Compound & Space group & Case & Functional & Remark & Result & experiment \\
\hline
RbSH & P21/m, No. 11 & - & HSE06 & - & calculated VBM–CBM gap 4.32 eV & - \\
IrB3 & P-6m2, No. 187 & - & MS-B86bl & - & calculated VBM–CBM gap 0.00 eV & - \\
Ca3AgSn2 & Pnma & - & r2SCAN & - & mean Ca Bader volume 16.3 Å^3; mean Ag Bader volume 28.0 Å^3; mean Sn Bader volume 47.1 Å^3 & - \\
Na2HgGaF8 & Cmmm, No. 65 & - & HSE06 & - & calculated minimum direct band gap 1.90 eV; calculated E_g (with SOC) 1.86 eV & - \\
Cs4CaNp3O12 & Im-3m, No. 229 & - & r²SCAN+U & - & volume 16.9 Å³ per atom & - \\
monoclinic AgO & - & - & HSE06 with spin–orbit coupling & - & n_i at 600 K 1.1e+17 cm^-3; n_i at 900 K 3e+18 cm^-3 & - \\
Ra3Y4O9 & R32, No. 155 & - & HSE06 & - & calculated VBM–CBM gap 4.38 eV & - \\
Ca2PtInO6 & P21/c & - & r2SCAN & - & Pt 5d PDOS per atom integrated over occupied states 7.3; centre of gravity of the occupied Pt 5d states with respect to the Fermi energy -4.23 eV; In 5s PDOS per atom integrated over occupied states 0.5; centre of gravity of the occupied In 5s states with respect to the Fermi energy -5.79 eV; In 5p PDOS per atom integrated over occupied states 0.7; centre of gravity of the occupied In 5p states with respect to the Fermi energy -3.97 eV & - \\
HgPdP2O7 & C2/c, No. 15 & - & r²SCAN with spin–orbit coupling & The undoped crystal's own electrons and holes change the coefficient by 10 μV/K or more up to 10¹⁸ per cm³ at 900 K, and the second set's often at heavier doping and lower temperature too. Those values hang on the gap, and on giving electrons and holes the same relaxation time. r2SCAN usually makes a gap too narrow. HSE06 gives these bands a gap of 3.38 eV; The holes are so heavy that they may hop rather than move in bands, which the calculation assumes & intrinsic Seebeck coefficient at 900 K with DOS scattering -875 uV/K & - \\
Na2GeBr2Cl2 & Cmmm, No. 65 & +2% uniaxial strain along [010] & HLE16 & doubtful & average high-frequency dielectric constant 2.931; mean long-wavelength refractive index 1.712 & - \\
Mg6ZrSn & Amm2, No. 38 & - & GAM & - & E_f -0.02 eV atom⁻¹ & - \\
BiNi2BP2O10 & P21/m, No. 11 & at 600 K & r²SCAN+U & - & third-order anharmonic force in classically sampled thermal configurations as a percent of the harmonic force 18; 4ph percentage of the scattering rate of heat-carrying modes 13; coherences' conductivity κ_C as a percentage of total lattice thermal conductivity 32 & - \\
Sc2ZrCu4Ge4 & Immm & - & r2SCAN & - & resistivity × MFP, worst axis 34.6 ×10⁻¹⁶ Ω m² & - \\
TaOs4Al3 & P4/mmm & - & r2SCAN & - & D_calc 15.01 g cm⁻³; E_compound − E_competing phases 14 meV per atom; cohesive energy (E_coh) 6.95 eV atom⁻¹; electronic density of states at the Fermi level N(E_F) 0.50 per eV per atom & - \\
Co7Al12 & P-1 & - & r2SCAN & metallic, and in good metals electrons carry most of the heat & Pugh's ductility index (B/G) 1.51; longitudinal acoustic velocity 7.57 km/s; transverse elastic wave velocity v_t 4.49 km/s; v_m 4.97 km/s; Debye temp. 632 K; theoretical minimum κ_L 1.7 W m⁻¹ K⁻¹ & - \\
α-CoV2O6 & - & - & r²SCAN+U & - & volume 11.2 Å³ per atom & CoV2O6 (C2): volume = 11.12 Å³/atom (diffraction) \\
Cd2SnSiP4 & I-4, No. 82 & n-type carriers & r²SCAN with spin–orbit coupling & - & maximum power factor divided by relaxation time at 300 K 10 ×10¹⁰ W/(m K² s); maximum power factor divided by relaxation time at 600 K 34 ×10¹⁰ W/(m K² s); maximum power factor divided by relaxation time at 900 K 60 ×10¹⁰ W/(m K² s) & - \\
Rb4AgF5 & I4, No. 79 & - & r2SCAN & - & r2SCAN band gap without spin-orbit coupling 3.30 eV & - \\
GdCuGe & P63/mmc, No. 194 & - & r2SCAN & - & stiffness matrix element C11 204 GPa; stiffness matrix element C12 58.4 GPa; stiffness matrix element C13 60.5 GPa; stiffness matrix element C33 111 GPa; stiffness matrix element C44 58.7 GPa & - \\
SrAg2MnCl6 & R-3 & - & r²SCAN+U+rVV10 & - & saturation magnetic polarisation J_s 0.23 T & - \\
HfZrTaSi6 & P2, No. 3 & Nb-for-Ta substitution, 1 in 4 & r2SCAN & - & density of states N(E) averaged over approximately E_F ± 0.4 eV 0.264 states/eV per atom & - \\
CaLaCu4 & Immm, No. 71 & - & r2SCAN & - & rms Fermi velocity √⟨v_F²⟩ 0.49 ×10⁶ m/s; Allen–Dynes logarithmically averaged phonon energy 9.6 meV; root-mean-square phonon energy ħω_2 weighted by electron–phonon coupling 12 meV; electron-phonon coupling constant λ times mean square phonon energy 68 meV²; energy below which phonons contribute 50% of the EPC constant λ 9.9 meV; high-energy cut-off of the phonon spectrum 26 meV & - \\
AgMg2InTe4 & I-42m, No. 121 & Sm-for-Ag substitution, in the growth that favours it most & r²SCAN+rVV10 with HSE06 band edges & further charges may be stable & formation energy in the +2 charge state with the Fermi level at the valence band maximum 0.07 eV; formation energy in the +1 charge state with the Fermi level at the valence band maximum 1.52 eV; formation energy in the 0 charge state with the Fermi level at the valence band maximum 3.40 eV & - \\
ScPt2Sn & Cmcm, No. 63 & - & r2SCAN & - & stiffness matrix element C44 73.4 GPa; stiffness matrix element C55 49.5 GPa; stiffness matrix element C66 51.6 GPa & - \\